crystal & space group & case & functional & remark & result & experiment \\
\hline
Lu3Mg2AlTi2O12 & I4_1/acd, tetragonal & - & HSE06 hybrid DFT & - & calculated minimum direct energy gap 4.89 eV & - \\
Tl3YNp2Se6 & C2/m, monoclinic & - & r2SCAN+rVV10 & - & calculated minimum direct energy gap 1.30 eV & - \\
PtPTe & Pbcn, orthorhombic & - & HSE06 hybrid DFT & - & calculated minimum direct energy gap 1.78 eV; calculated band gap with SOC 1.73 eV; calculated lowest direct energy gap with spin–orbit effects 1.73 eV & - \\
AlSb & F-43m & - & PBE0 & - & calculated minimum direct energy gap 2.89 eV & smallest direct gap 2.22 eV (300 K) \\
Cu2CdSnSeS3 & Cm, monoclinic & - & r2SCAN meta-GGA & - & calculated minimum direct energy gap 0.23 eV; calculated band gap with SOC 0.22 eV & - \\
Cs2Mn2SnGeF6 & C222_1, orthorhombic & - & r2SCANh & - & calculated minimum direct energy gap 1.76 eV; crystallographic density D_x 5.15 g/cm3; decomposition energy (negative if stable) 211 meV per atom & - \\
Li2TlI2Br & P-4m2, tetragonal & - & r2SCAN+rVV10 & - & calculated minimum direct energy gap 3.73 eV; calculated band gap with SOC 2.56 eV & - \\
Ba2Sn & Pnma & - & HSE06 hybrid DFT & - & calculated minimum direct energy gap 0.37 eV & - \\
Rb2SrV3F12 & C2/m, monoclinic & - & HSE06 hybrid DFT & - & calculated minimum direct energy gap 1.04 eV & - \\
Ca2Y3Si3O13 & P6_3/m, hexagonal & - & HSE06 hybrid DFT & - & calculated minimum direct energy gap 1.48 eV & - \\
Sr3VO5 & P4/nbm, tetragonal & - & r2SCAN+U & - & calculated minimum direct energy gap 0.22 eV & - \\
Sr14Nb6O29 & P1, triclinic & - & HSE06 hybrid DFT & - & calculated minimum direct energy gap 4.87 eV; calculated band gap with SOC 4.81 eV & - \\
C20H26CoF8N4O10 & P-1 & - & HSE06 hybrid DFT & - & calculated minimum direct energy gap 4.81 eV & - \\
Rb3Ho2SbTe6 & C2/m, monoclinic & - & HSE06 hybrid DFT & 4f levels left out & calculated minimum direct energy gap 2.60 eV & - \\
Ba2SmInSe5 & Cmc2_1, orthorhombic & - & optB86b-vdW & 4f levels left out & calculated minimum direct energy gap 0.98 eV & - \\
PuO2Cl2 & Pnma & - & HSE06 hybrid DFT & - & calculated minimum direct energy gap 2.44 eV & - \\
half-Heusler zirconium nickel tin & - & structure relaxed at the r²SCAN level & HSE06 hybrid DFT & - & calculated minimum direct energy gap 1.23 eV & smallest direct gap 1.0 eV (half-Heusler, single crystal, optical reflectivity with Kramers-Kronig analysis) \\
orthorhombic palladium diselenide & Pbca, orthorhombic & - & HSE06 hybrid DFT & - & calculated minimum direct energy gap 1.24 eV; calculated band gap with SOC 0.56 eV; calculated lowest direct energy gap with spin–orbit effects 1.24 eV & band gap 0.49 eV (layered pentagonal, 300 K, photoconductor spectral response) \\
CdZnSb3As & P2_1/c, monoclinic & - & HSE06 hybrid DFT & - & calculated minimum direct energy gap 0.97 eV & - \\
NaTmMgCl6 & P-31c & - & HSE06 hybrid DFT & 4f levels left out & calculated minimum direct energy gap 6.78 eV & - \\
InAs (indium arsenide) & - & cell and ions relaxed in r2SCAN+rVV10 & HSE06 hybrid DFT & - & calculated minimum direct energy gap 0.43 eV & band gap 0.35 eV (bulk) \\
Cs2AgAcI6 & P-3m1, trigonal & - & r2SCAN+rVV10 & - & calculated minimum direct energy gap 3.01 eV; calculated band gap with SOC 2.82 eV & - \\
BaCrSeO6 & C2, monoclinic & - & HSE06 hybrid DFT & - & calculated minimum direct energy gap 2.89 eV & - \\
RbLuBeS3 & Cmcm, orthorhombic & - & HSE06 hybrid DFT & - & calculated minimum direct energy gap 3.68 eV; calculated band gap with SOC 3.60 eV & - \\
Li3Tl3MgCl8 & R-3m, rhombohedral & - & HSE06 hybrid DFT & - & calculated minimum direct energy gap 3.45 eV; calculated band gap with SOC 2.70 eV; calculated lowest direct energy gap with spin–orbit effects 3.28 eV & - \\
BiCl2F & Immm, orthorhombic & - & HSE06 hybrid DFT & - & calculated minimum direct energy gap 4.05 eV; calculated band gap with SOC 2.76 eV; calculated lowest direct energy gap with spin–orbit effects 3.15 eV & - \\
CdNpMoO6 & P42nm & - & r2SCAN meta-GGA & - & calculated minimum direct energy gap 0.67 eV; calculated band gap with SOC 0.54 eV & - \\
marcasite-type osmium diantimonide & - & - & HSE06 hybrid DFT & - & calculated minimum direct energy gap 1.44 eV; calculated band gap with SOC 0.92 eV; calculated lowest direct energy gap with spin–orbit effects 1.38 eV & band gap 0.2 eV \\
EuSiF6 & R-3m, rhombohedral & - & HSE06 hybrid DFT & - & calculated minimum direct energy gap 4.67 eV & - \\
GaHfCl5 & C2/c, monoclinic & - & r2SCAN+rVV10 & - & calculated minimum direct energy gap 3.02 eV; calculated band gap with SOC 2.80 eV & - \\
Ca5In2Te6 & R-3m, rhombohedral & - & r2SCAN meta-GGA & - & calculated minimum direct energy gap 1.40 eV & - \\
vacancy-ordered double perovskite cesium hafnium chloride & - & - & r2SCAN+rVV10 & - & calculated minimum direct energy gap 4.61 eV; calculated band gap with SOC 4.50 eV & optical gap 5.6 eV (powder, photoluminescence excitation maximum of the intrinsic 375 nm emission) \\